r2SCAN+rVV10 predicts that the L21 Co2FeAl(111)/trigonal ZrSe2(0001) interface has a closest atomic contact across the interface of 2.43 Å and an interface dipole of -1.23 eV.

r2SCAN gives MgNb3S6 (P6322) a S NQCC (absolute value) of 4.05 MHz and a highest zero-field quadrupole resonance frequency of the S nuclei of 2.24 MHz.

AM05 gives BaSrCu3O5 (Amm2) (-1% biaxial strain parallel to (001)) a calculated energy band gap of 0.00 eV.

r2SCAN predicts that CoNiRh2 (P4/mmm) has an imaginary part of the dielectric constant due to interband transitions at 0.5 eV of 55, an imaginary part of the dielectric constant due to interband transitions at 0.75 eV of 50, an imaginary part of the dielectric constant due to interband transitions at 1 eV of 44, an imaginary part of the dielectric constant due to interband transitions at 1.25 eV of 45, an imaginary part of the dielectric constant due to interband transitions at 1.5 eV of 39 and an imaginary part of the dielectric constant due to interband transitions at 2 eV of 30.

r2SCAN predicts that KGd2CuS4 (Cmcm) (at 300 K) has an a-axis lattice thermal conductivity of 4.5 W/m·K, a κ_lat (b axis) of 2.1 W/m·K and a c-axis lattice thermal conductivity of 2.4 W/m·K.

r2SCAN predicts that Ni9Ga2Sb (P4/mmm) has a mean Bader atomic volume of nickel of 11.2 Å³, a mean Bader atomic volume of gallium of 11.1 Å³ and a mean Bader atomic volume of antimony of 15.7 Å³.

MACE-MPA-0 (machine-learned potential) predicts that FePbGe (Ima2) has a bulk modulus B_0 of 70 GPa.

r2SCAN+rVV10 with HSE06 band edges predicts that In vacancy in In2AsP (I-42d) (in the growth that favours it most) (remark: further charges may be stable) has a charge-state +1 formation energy (E_F at the VB maximum) of 2.16 eV, a charge-state 0 formation energy (E_F at the VB maximum) of 3.00 eV, a charge-state -1 formation energy (E_F at the VB maximum) of 3.87 eV, a charge-state -2 formation energy (E_F at the VB maximum) of 4.50 eV and a charge-state -3 formation energy (E_F at the VB maximum) of 5.17 eV.

GW (G0W0 from r2SCAN) gives LiBiO2 (Ibam) a calculated energy band gap of 3.70 eV.

PET-OMat-S (machine-learned potential) predicts that Ti5NbAl6 (Immm) (remark: without LO-TO splitting) has a maximum zone-center phonon frequency (no LO-TO splitting) of 316 cm^-1.

HSE06 gives SrCuO2(O2) (P-1) a calculated energy band gap of 2.75 eV.

r2SCAN predicts that Ir2HfSn (P63/mmc) has a closest Ir–Sn contact distance of 2.66 Å and a closest Ir–Hf contact distance of 2.86 Å.

HSE06 gives CrMn2Si6 (C222) a calculated smallest valence-to-conduction band separation at the same k-point of 0.33 eV.

r2SCAN+rVV10 predicts that YPSe2S2 (P-1) (T/K = 300) has an a-axis lattice thermal conductivity of 3.0 W/m·K, a κ_lat (b axis) of 2.5 W/m·K and a c-axis lattice thermal conductivity of 0.92 W/m·K.

r2SCAN with hybrid band edges predicts that a GaN channel with an a-Sm0.8Nb0.2O1.7 dielectric (remark: a learned potential made the glass; 4f levels left out) has a hole tunneling barrier of 1.104 eV.

r2SCAN+rVV10 predicts that Bi5Se8 (F-43m) has an average partial charge on bismuth by Bader partitioning of 1.14 e and an average partial charge on selenium by Bader partitioning of -0.71 e.

r2SCAN gives Sr3Pd2Au (Cmmm) an unscreened Drude plasma frequency ħω_p of 4.38 eV, a minimum Drude plasma frequency over polarization directions of 4.18 eV, a lowest bulk plasmon energy of 9.82 eV, a −ε′/ε″ (633 nm) of 0.35, a solar absorptance α_s (opaque) of 44 % and a visible transmittance T_vis at a film thickness of 10 nm of 36 %.

r2SCAN gives scheelite lanthanum orthoniobate (remark: without LO-TO splitting) a maximum zone-center phonon frequency (no LO-TO splitting) of 807 cm^-1. As measured, LaNbO4 (monoclinic fergusonite, C2/c) has a highest zone-centre phonon of 803.4 cm⁻¹ (powder, 300 K, Raman spectroscopy).

r2SCAN+U predicts that Ba2PuSbO6 (C2/m) has an occupation n_5p per Ba atom of 5.9, a centroid of the occupied Ba 5p PDOS (E_VBM = 0) of -13.10 eV, an occupation n_6d per Pu atom of 1.3, a centroid of the occupied Pu 6d PDOS (E_VBM = 0) of -4.52 eV, an occupation n_5f per Pu atom of 5.3 and a centroid of the occupied Pu 5f PDOS (E_VBM = 0) of -0.43 eV.

r2SCAN with HSE06 band edges predicts that C on P's site in CuAu-ordered InGaP2 (P-4m2) has a (0/-) thermodynamic transition level above the valence band edge of 0.04 eV and a (0/-) thermodynamic transition level below the conduction band edge of 1.71 eV.

r2SCAN gives Rb2CrH5 (P4/mmm) an E_hull of 12 meV/atom, a cohesive energy per atom of 2.32 eV atom⁻¹ and a theoretical density of 2.62 g/cm^3.

r2SCAN gives LaGa2 (I41/amd) a ħω_p of 3.87 eV, a root mean square (RMS) electron velocity on the Fermi surface of 4.97 ×10⁵ m/s, a figure of merit ρ_0λ of 16.8 ×10⁻¹⁶ Ω m², a lowest Drude plasma frequency of 3.69 eV, a largest intraband plasma frequency of 3.95 eV and a figure of merit ρλ along the optimal transport axis of 16.5 ×10⁻¹⁶ Ω m².

r2SCAN gives YRu2RhB (P4/mmm) a R(450 nm) of 54 %, a R(550 nm) of 43 %, a R(633 nm) of 42 % and a R(650 nm) of 43 %.

HSE06 predicts that substitutional Rh on the Al site (Rh_Al) in amorphous aluminum-oxygen (40 at.% Al and 60 at.% O) (remark: this method missed its lab check; a learned potential made the glass) has a standard deviation of the site distribution of vertical levels for the +1 to 0 transition, referenced to the valence band top of 0.21 eV, a standard deviation of the site distribution of vertical levels for the 0 to +1 transition, referenced to the valence band top of 0.30 eV, a standard deviation of the site distribution of vertical levels for the 0 to -1 transition, referenced to the valence band top of 0.58 eV, a standard deviation of the site distribution of vertical levels for the -1 to 0 transition, referenced to the valence band top of 0.36 eV and a standard deviation of the site distribution of vertical levels for the -2 to -1 transition, referenced to the valence band top of 0.62 eV.

r2SCAN predicts that strontium monosilicide (SrSi) (Cmcm) has a partial DOS of Sr 4d states at E_F per eV and Sr atom of 0.50 and a partial DOS of Si 3p states at E_F per eV and Si atom of 0.22.

rVV10 predicts that hydrogen (H) (P63/mmc) (pressurized to 2 GPa) (remark: doubtful: two programs disagree under rVV10) has a lowest optical phonon frequency at Γ (imaginary shown as negative) of -204.9 cm^-1.

r2SCAN + spin-orbit coupling gives electrons in the conduction band of antimony telluride iodide (SbTeI) (C2/m) (remark: The undoped crystal's own electrons and holes change the coefficient by 10 μV/K or more up to 10¹⁸ per cm³ at 900 K, and the second set's often at heavier doping and lower temperature too. Those values hang on the gap, and on giving electrons and holes the same relaxation time. r2SCAN usually makes a gap too narrow. HSE06 gives these bands a gap of 1.04 eV) a thermoelectric power at room temperature and a carrier density of 1e+18 cm⁻³ of -406 μV/K, a thermoelectric power at room temperature and a carrier density of 1e+19 cm⁻³ of -212 μV/K, a thermoelectric power at room temperature and a carrier density of 1e+20 cm⁻³ of -69 μV/K and a thermoelectric power at room temperature and a carrier density of 1e+21 cm⁻³ of -25 μV/K.

HSE06 + spin-orbit coupling predicts that p-type conduction in MgPdF6 (P-31c) (remark: The holes are so heavy that they may hop rather than move in bands, which the calculation assumes) has a thermoelectric power at 600 K and a carrier density of 1e+18 cm⁻³ of 829 μV/K, a thermoelectric power at 600 K and a carrier density of 1e+19 cm⁻³ of 630 μV/K, a thermoelectric power at 600 K and a carrier density of 1e+20 cm⁻³ of 432 μV/K and a thermoelectric power at 600 K and a carrier density of 1e+21 cm⁻³ of 232 μV/K.

PBEsol predicts that a neutral Th vacancy in Li2ThTl2S4 (C2/m) (36-atom cell) has a calculated widest band gap in the vicinity of the Fermi level of 0.703 eV and a calculated highest occupied to lowest unoccupied eigenvalue gap of 0.703 eV.

r2SCAN+rVV10 predicts that LiAcOI2 (P4/nmm) has an E_hull of 10 meV/atom, a cohesive energy per atom of 4.64 eV atom⁻¹, a theoretical density of 6.04 g/cm^3 and an energy of formation including the spin-orbit interaction of -2.386 eV atom⁻¹.

r2SCAN+U gives colquiriite-type LiCaNiF6 a pressure coefficient of the highest-frequency mode of 6.4 cm-1/GPa, a mode Grüneisen parameter γ(ω_max) of 0.78, a min. Grüneisen γ (modes ≥ 50 cm-1) of -1.4 and an elastic bulk modulus of 71 GPa.

PBEsol+DMFT gives Zr2Fe2In (P4/mbm) a maximum dynamically screened moment of a d shell in the paramagnetic state of 1.087 μB and a largest equal-time local magnetic moment of any d shell of 2.016 μB.